Computed values

tetragonal CoRhGa2 (P4/mmm) by r2SCAN → volume 13 Å3/atom
monoclinic Sc6SnGe2Se3 (C2/m) by r2SCAN → volume 22 Å3/atom
orthorhombic Pb5Sn2Se7 (Immm), Immm order with 43% unlike pairs by GFN1-xTB (tight binding) → volume 25 Å3/atom
Mg14NbZn (P-6m2) by r2SCAN → volume 21 Å3/atom
cubic FePtRhGe (F-43m) by LDA → volume 13 Å3/atom
monoclinic Mg3Au2InGe3 (Cm) by HSE06 → volume 20 Å3/atom
tetragonal Rb3MnBr5 (I4/mcm) by r2SCAN+U+rVV10 → volume 34 Å3/atom
cubic platinic oxide (PtO2) (Pa-3) by HSE06 → volume 10 Å3/atom
K3Sc2UTe6 (C2/m) by r2SCAN+rVV10 → volume 34 Å3/atom
monoclinic V9Mn2 (C2/m) by r2SCAN → volume 13 Å3/atom
Ga3SbAs4 (P3m1) by LDA → volume 25 Å3/atom
YAgIn2 (P4/mmm) by r2SCAN → volume 23 Å3/atom
tetragonal Cr2MnFeN (P4/mmm) by r2SCAN → volume 12 Å3/atom
monoclinic La5RuAg (C2/c) by r2SCAN → volume 31 Å3/atom
La2FeRhTe6 (P21/m) by r2SCAN+rVV10 → volume 27 Å3/atom
tetragonal Be2CdHgTe4 (I-4) by PBEsol+SOC → volume 27 Å3/atom
orthorhombic Fr3VCl6·4H2O (Immm) by r2SCAN+U → volume 21 Å3/atom
PtAgCuAl3 (Pmm2) by PET-OMAD-S (machine-learned potential) → volume 17 Å3/atom
Mo2Mn3Si (R-3m) by SevenNet-l3i5 (machine-learned potential) → volume 13 Å3/atom
rhombohedral Nb2V3Mo2 (R-3m) by HSE06 (remark: doubtful: this method may have relaxed the cell to another structure than the given one) → volume 15 Å3/atom
RbNaBeCl4 (P21/m) by r2SCAN+rVV10 → volume 24 Å3/atom
tetragonal ScAgGe2 (P4/mmm) by r2SCAN → volume 18 Å3/atom
O3-NaVS2 by r2SCAN+rVV10 → volume 18 Å3/atom [measured: NaVS2 (R3m): volume = 16.98 Å³/atom (diffraction)]
orthorhombic ordered In0.2Al0.8Sb (Imm2) by PBEsol → volume 30 Å3/atom